First-principles data

Hf2Co3Zn (space group R-3m) was studied in r²SCAN, where its unsigned quadrupole coupling constant (QCC) of Co equals 28.7 MHz, its max. NQR freq. (Co) equals 6.11 MHz, its EFG tensor eigenvalue V_zz for Zn equals -2.73 ×10²¹ V/m², its η of the EFG at Zn equals 0.00, its unsigned quadrupole coupling constant (QCC) of Zn equals 8.05 MHz and its max. NQR freq. (Zn) equals 2.42 MHz.
Within r²SCAN+rVV10 shifted to the HSE06 gap, C28H16N4O2S2 (space group #2) is found to have a calculated onset energy in excess of the band gap E_g of 0.03 eV, a direct-transition absorption onset at α = 10 × 10⁴ cm⁻¹ of 0.98 eV and a theoretical maximum power conversion efficiency of a 0.5 μm thick solar cell from direct absorption of 23.5 %.
Within r²SCAN+U+rVV10, LiMnBr4 (space group P2/m) is found to have a V/N of 25.1 Å^3/atom.
Within r²SCAN, lead titanium oxide (Pb3Ti2O7) (space group #139) is found to have an E_hull of 67 meV/atom, a cohesive energy E_c of 5.40 eV atom⁻¹, a volumetric mass density of 8.63 g/cm^3 and a ΔH_f (incl. SOC) of -2.177 eV atom⁻¹.
In-site Cd (Cd_In) in platinum indium phosphide (Pt8In2P) (space group #65) (site fraction 1/6) was studied in r²SCAN, where its unit cell dimension a equals 5.612 angstrom, its cell parameter along the b axis equals 5.613 angstrom, its lattice constant c equals 11.11 angstrom, its average distance from the dopant site to its 12 nearest neighbors equals 2.851 angstrom and its relative variation of the volume per atom equals -0.080 %.
Measurements on CeC2 (I4/mmm) find a volume of 16.21 Å³/atom (diffraction). α-cerium dicarbide was studied in rev-vdW-DF2, where its V/N equals 14.8 Å^3/atom.
Within r²SCAN, the (210) surface of Rb2KAlF6 (space group Fm-3m) is found to have a γ_surf of 0.48 J/m2.
Within r²SCAN+SOC, a neutral C interstitial defect (C_i) in La8Ge5As (space group #82) (supercell size: 28 atoms, reference: pure elements) (remark: doubtful: it includes the strain energy of another functional's geometry) is found to have a defect formation enthalpy ΔH_f of 1.33 eV.
strontium zinc aluminum germanide (SrZn2AlGe) (space group #107) was studied in r²SCAN, where its Sr 4d contribution to N(E_F) in states per eV per Sr atom equals 0.29, its Zn 3d contribution to N(E_F) in states per eV per Zn atom equals 0.010, its Al 3p contribution to N(E_F) in states per eV per Al atom equals 0.36, its Ge 4s contribution to N(E_F) in states per eV per Ge atom equals 0.017 and its Ge 4p contribution to N(E_F) in states per eV per Ge atom equals 0.24.
potassium zinc bismuth arsenide (K2Zn2BiAs) (space group #187) was studied in r²SCAN+rVV10, where its 6p orbital population per Bi atom (occupied states) equals 4.6, its occupied Bi 6p band centre relative to E_F equals -2.26 eV, its 4s orbital population per As atom (occupied states) equals 1.8, its occupied As 4s band centre relative to E_F equals -10.84 eV, its 4p orbital population per As atom (occupied states) equals 4.6 and its occupied As 4p band centre relative to E_F equals -2.44 eV.
Within r²SCAN, potassium thallium cadmium fluoride (K2TlCd2F7) (space group #139) is found to have an average net Bader charge per K atom of 0.90 e, an average net Bader charge per Tl atom of 0.89 e, an average net Bader charge per Cd atom of 1.48 e and an average net Bader charge per F atom of -0.81 e.
Within r²SCAN, RbF·H2O (space group #62) is found to have an electron effective mass along [010] of 0.49 mₑ, an effective mass of electrons along the crystallographic a axis of 0.52 mₑ and an electron effective mass along c of 0.52 mₑ.
LaZnGa (space group Imma) was studied in PET-OMat-S (machine-learned potential), where its Voigt–Reuss–Hill shear modulus equals 30.46 GPa, its isotropic Young's modulus in the Voigt–Reuss–Hill (VRH) scheme equals 77.81 GPa, its energy per atom referenced to the Imm2 structure equals 76.60 meV/atom, its Voigt-Reuss-Hill Poisson ratio ν_VRH equals 0.277, its v_L (polycrystal) equals 3.753 km s⁻¹ and its polycrystalline shear wave velocity equals 2.084 km s⁻¹.
Within r²SCAN+U and HSE06, monoclinic double perovskite Sr2CrSbO6 (space group #12) is found to have a maximum polar-mode LO frequency ω_LO of 783 cm-1.
The (122) surface of Na2Cu5Si4O14 (space group P-1) (ending in O (out of SiO) over O, Si, Si (out of SiO) and O, from the bulk band edges) was studied in r²SCAN, where its E_vac − E_CBM equals 4.80 eV.
Within r²SCAN with HSE06 band edges, Ga-site Cr (Cr_Ga) in gallium aluminum oxide (GaAlO3) (space group #33) (at (0.18, 0.15, 0), Wyckoff 4a) is found to have an acceptor level (0/-) above E_v of 4.52 eV and an acceptor level (0/-) below E_c of 0.76 eV.